DFT results

| formula | space group | system | expt. | theory | remark | result |
|---|---|---|---|---|---|---|
| cubic BaZrO3 | Pm-3m | - | volume 14.73 Å³/atom (diffraction) | rigid-ion Morse (force field) | - | cell volume per atom 14.8 Å3/atom |
| PuS6Sc3Y2 | C2/m | - | - | r²SCAN | - | magnitude of the Pu spin magnetic moment with spin-orbit coupling 4.74 μB; net μ_spin (SOC) 5.33 μB per formula unit |
| AgMg2Pt2Sc5 | P4/mbm | - | - | r²SCAN | - | ε2 at 3 eV excluding the intraband (Drude) term 8.0; ε2 at 5 eV excluding the intraband (Drude) term 9.9 |
| SrVO2(SeO3)F | Pbca | Mo on V's site | - | r2SCAN with HSE06 band edges | - | number of singly occupied orbitals in the +1 charge state 0.00; number of singly occupied orbitals in the 0 charge state 1 |
| FeIr6Mn | P4/mmm | - | - | r²SCAN | - | G 163 GPa; elastic modulus (E) 413 GPa; Poisson's coefficient ν 0.27; ρ 18.9 g/cm³; bulk modulus under hydrostatic loading 295 GPa; universal anisotropy factor AU 0.56 |
| Pd6TeTi | P4/mmm | - | - | r²SCAN | - | wavelength at the reflectance minimum 490 nm; dip reflectivity R_dip 56 % |
| alpha-Ga4GeO8 | - | - | volume 10.84 Å³/atom (diffraction) | r²SCAN | - | cell volume per atom 10.8 Å3/atom |
| Mo2Se4Te2W | P3m1 | conduction-band electrons | - | HSE06 + spin-orbit coupling | - | thermoelectric power at 600 K and a carrier density of 1e+18 cm⁻³ -405 μV K⁻¹; thermoelectric power at 600 K and a carrier density of 1e+19 cm⁻³ -222 μV K⁻¹; thermoelectric power at 600 K and a carrier density of 1e+20 cm⁻³ -113 μV K⁻¹; thermoelectric power at 600 K and a carrier density of 1e+21 cm⁻³ -81 μV K⁻¹ |
| In5Th3 | Cmcm | (110) facet, outermost layer In, subsurface In and 2 Th | - | r²SCAN | - | surface energy 1.20 J/m² |
| Y2Ti2O7 | Cmc21 | - | - | r²SCAN | without LO-TO splitting | highest optical phonon frequency at Γ 888 cm^-1 |
| CaV2O6 | C2/m | electrons | - | r2SCAN + spin-orbit coupling | - | maximum power factor per unit relaxation time (PF/τ) at 300 K 37 ×10¹⁰ W/(m K² s); maximum power factor per unit relaxation time (PF/τ) at 600 K 41 ×10¹⁰ W/(m K² s); maximum power factor per unit relaxation time (PF/τ) at 900 K 37 ×10¹⁰ W/(m K² s) |
| AsNbSi | P4/nmm | hole carriers | - | r2SCAN + spin-orbit coupling | The undoped crystal's own electrons and holes change the coefficient by 10 μV/K or more up to 10²¹ per cm³ at 300 K, up to 10²¹ at 600 K and up to 10²¹ at 900 K, and the second set's often at heavier doping and lower temperature too. Those values, of which some even have their sign reversed, hang on the overlap, and on giving electrons and holes the same relaxation time. r2SCAN can close a real gap. HSE06 gives these bands no gap | maximum power factor per unit relaxation time (PF/τ) at 300 K 3.1 ×10¹⁰ W/(m K² s); maximum power factor per unit relaxation time (PF/τ) at 600 K 3.1 ×10¹⁰ W/(m K² s); maximum power factor per unit relaxation time (PF/τ) at 900 K 1.7 ×10¹⁰ W/(m K² s) |
| CdCuO4V | Cmcm | - | - | r²SCAN | - | vibrational free energy F_vib at T = 50 K 60 meV per atom; vibrational free energy F_vib at T = 100 K 57 meV per atom; vibrational free energy F_vib at T = 200 K 44 meV per atom; vibrational free energy F_vib at T = 298 K 22 meV per atom; vibrational free energy F_vib at T = 600 K -82 meV per atom; vibrational free energy F_vib at T = 1000 K -275 meV per atom |
| Ge2Si3Sn2 | R3m | - | - | vdW-DF | doubtful: it includes the strain energy of another functional's geometry | formation energy from the elements 0.16 eV atom⁻¹ |
| SrPtP | P213 | - | - | r²SCAN | - | elastic modulus c11 129 GPa; elastic modulus c12 77.5 GPa; elastic modulus c44 42.3 GPa |
| MgTe | R-3m | - | - | r2SCAN+rVV10 | - | vibrational free energy F_vib at T = 50 K 28 meV per atom; vibrational free energy F_vib at T = 100 K 23 meV per atom; vibrational free energy F_vib at T = 200 K -1 meV per atom; vibrational free energy F_vib at T = 298 K -35 meV per atom; vibrational free energy F_vib at T = 600 K -182 meV per atom; vibrational free energy F_vib at T = 1000 K -437 meV per atom |
| LiBaPaSe3 | P21/m | - | - | r2SCAN+rVV10 | - | saturation magnetization 0.13 T; Fermi-level spin polarization 35 % |
| La2Rh9Y | R-3m | - | - | r²SCAN | - | formation energy from the elements -0.54 eV atom⁻¹ |
| ErS2 | P21/c | - | - | r²SCAN | 4f levels left out | ∂Eg/∂p -54.2 meV/GPa; calculated volumetric deformation potential of the energy gap 4.84 eV; calculated direct-gap volume deformation potential aV 3.67 eV; bulk modulus under hydrostatic loading 89.1 GPa |
| As2InRbZn | Pnma | - | - | an optimally tuned hybrid (PBE-based, with a spin-orbit correction) | - | calculated Eg,dir − Eg,fund (OT hybrid functional) 0.00 eV |
| CrHf3N5 | C2/m | - | - | r²SCAN | - | maximum on-site magnetic moment 2.36 μB; energy of the lowest non-ferromagnetic order relative to the ferromagnetic state -75 meV per magnetic atom |
| Ag2BaP2Sr | P-3m1 | at 600 kelvin | - | r2SCAN+rVV10 | - | Λ_median of heat-carrying phonons 10 nm; median heat-carrier speed 2.0 km s⁻¹; median relaxation time of heat-carrying phonons 4.9 ps |
| Cd4SeTe3 | R3m | hole carriers | - | HSE06 + spin-orbit coupling | - | thermoelectric power at 300 K and a carrier density of 1e+18 cm⁻³ 385 μV K⁻¹; thermoelectric power at 300 K and a carrier density of 1e+19 cm⁻³ 197 μV K⁻¹; thermoelectric power at 300 K and a carrier density of 1e+20 cm⁻³ 60 μV K⁻¹; thermoelectric power at 300 K and a carrier density of 1e+21 cm⁻³ 31 μV K⁻¹ |
| C3OS4Sc8 | R-3m | - | - | r²SCAN | - | net spin moment 0.00 μB per atom |